Simulation summary

GdNaSe2 (space group R-3m) was studied in GGA-PBEsol, where its lowest optical phonon at the zone centre (negative if imaginary) equals 109.1 cm⁻¹.

Within r²SCAN, In3Mg (space group I4/mmm) is found to have a bulk modulus of 45 GPa.

Within r²SCAN, the 193Ir Mössbauer spectrum of SrIr2Zn3 (space group Cmcm) is found to have an isomer shift against Ir metal (Ir) of -0.04 mm/s.

Within r²SCAN, CoPdPt (space group Cmcm) is found to have an electrons per atom (filled shells, Co 3d) of 7.6, a band centre from the Fermi level (filled shells, Co 3d) of -3.15 eV, an electrons per atom (filled shells, Pd 4d) of 9.3, a band centre from the Fermi level (filled shells, Pd 4d) of -2.76 eV, an electrons per atom (filled shells, Pt 5d) of 9.0 and a band centre from the Fermi level (filled shells, Pt 5d) of -3.61 eV.

Within r2SCAN+rVV10, I4/mmm PbF4(001) on F-43m ScPtSb(110) is found to have a work of separation of 5.56 J/m² and a shortest distance across of 1.85 Å.

Ir5Mo4Mg (space group P4/mmm) was studied in r²SCAN, where its nearest neighbours (Mo–Ir) equals 2.67 Å and its nearest neighbours (Mg–Ir) equals 2.76 Å.

strontium zinc oxide (space group Pnma) was studied in PET-MAD-S 1.6+D3(BJ) (machine-learned potential), where its volume equals 13.5 Å³ per atom. When it is measured, the volume is 13.90 Å³/atom (diffraction).

Within GGA-PBEsol, selenium (100) (space group Cmcm) (12.4 Å slab) (remark: doubtful) is found to have a work function of 4.73 eV. Measurements on Se (gray, P3121) find a work function of 5.9 eV (listed as electronic, not thermal, work function).

Within r²SCAN, V3GeC (space group Cmcm) is found to have a plasma frequency of 3.07 eV, a rms Fermi velocity of 2.82 ×10⁵ m/s, a resistivity times mean free path of 16.0 ×10⁻¹⁶ Ω m², a lowest plasma frequency of 2.24 eV, a highest plasma frequency of 4.10 eV and a resistivity times mean free path along best axis of 9.92 ×10⁻¹⁶ Ω m².

MnSrO2Br (space group Cmcm) was studied in HSE, where its calculated band gap equals 4.88 eV.

Bi4Y5P (space group I4/m) was studied in r2SCAN+rVV10, where its plasma frequency equals 2.20 eV, its rms Fermi velocity equals 6.61 ×10⁵ m/s, its resistivity times mean free path equals 68.9 ×10⁻¹⁶ Ω m², its lowest plasma frequency equals 2.18 eV, its highest plasma frequency equals 2.20 eV and its resistivity times mean free path along best axis equals 67.8 ×10⁻¹⁶ Ω m².

Within r2SCAN+rVV10, Ba2SrGa2As4 (space group C2/m) is found to have a bulk over shear modulus of 1.81, a longitudinal sound speed of 3.76 km/s, a transverse sound speed of 2.12 km/s, a mean sound speed of 2.36 km/s, a Debye temperature of 231 K and a minimum lattice thermal conductivity of 0.48 W/(m K).

LiNaBi2Se4 (space group P2/m) was studied in PET-OMat-S (machine-learned potential), where its lowest optical phonon at the zone centre (negative if imaginary) equals -35.90 cm⁻¹.

Within r²SCAN, GaHf (space group Cmcm) is found to have a mean Bader basin volume (Hf) of 16.1 Å³ and a mean Bader basin volume (Ga) of 20.9 Å³.

Within r2SCAN+rVV10 with HSE06 band edges, a Li-on-Ca substitution in CaBa2Te3 (space group P-3m1) (remark: further charges may be stable) is found to have a unpaired electrons (charge 0) of 1 and a unpaired electrons (charge -1) of 0.00.

Within r²SCAN, InAu4 (space group Imma) is found to have a states at Fermi level with spin-orbit coupling of 0.27 per eV per atom.